DFT results

Formula  Space group  System  Method  Result  experimental value
strontium molybdenum nitride SrMo₂N₂  R-3m, rhombohedral  -  PBEsol with the coupling to phonons  Sommerfeld coefficient 9.12 mJ/(mol K²)  -
lithium rhenium nitride LiReN₂  P6₃/mmc, hexagonal  temperature: 300  r²SCAN  four-phonon scattering fraction for heat-carrying modes at 300 K from the Boltzmann transport equation with r2SCAN 8 %; phonon mean free path at which the normalized cumulative κ_L reaches 0.5 (BTE with r2SCAN, T = 300 K) 87.4 nm  -
actinium oxybromide  P4/nmm, tetragonal  -  r2SCAN+rVV10  density ρ 7.77 g/cm3; energy relative to the most stable decomposition products -215 meV per atom; atomization energy per atom 6.07 eV per atom  density = 7.89 g/cm³ (tetragonal)
WN  P63/mmc  -  PET-OMat-S (machine-learned potential)  C44 158.2 GPa; ν_VRH 0.348; polycrystalline longitudinal sound velocity 5.888 km/s; v_t (polycrystal) 2.841 km/s; Debye temperature derived from elastic moduli 437.4 K  -
LaRuBH  P4/nmm  -  r²SCAN  theoretical band gap 0.00 eV  -
VCr₃ intermetallic  Fm-3m, cubic  (110) surface plane  r²SCAN  work function Φ 4.52 eV  -
rock-salt CaSe  Fm-3m  -2% biaxial strain in the (001) plane  GGA-PBEsol  lowest zone-centre optic mode frequency (negative when imaginary) 168.7 cm⁻¹; isotropic average of the lattice thermal conductivity tensor at 300 K 18.46 W/(m·K); lattice thermal conductivity perpendicular to the c axis at 300 K 20.30 W/(m·K); c-axis lattice thermal conductivity at 300 K 14.80 W/(m·K); directionally averaged lattice thermal conductivity at 300 K without isotope scattering 20.12 W/(m·K)  -
orthorhombic magnesium silicon nitride  Pna2₁, orthorhombic  -  HSE  theoretical band gap 5.53 eV  band gap = 5.6 eV (wurtzite-type superstructure, orthorhombic, powder, X-ray absorption and emission spectroscopy)
copper indium tin oxide CuIn₂SnO₆  P-6m2, hexagonal  at 10 GPa  r²SCAN  largest on-site spin moment 0.715 μ_B  -
sodium iron gold arsenide Na₂FeAuAs₂  P-4m2, tetragonal  -  r²SCAN  maximum local moment m_max 3.31 μ_B; net magnetization 0.00 T; magnetic energy difference ΔE = E_other − E_FM (lowest-energy other order) -249 meV per magnetic atom  -
AlIn₂ClF₄  P2, monoclinic  -  r2SCAN+rVV10  theoretical band gap 2.30 eV  -
MnScCl6  C2  -  r2SCAN+U  total magnetic moment per atom 0.50 μ_B/atom  -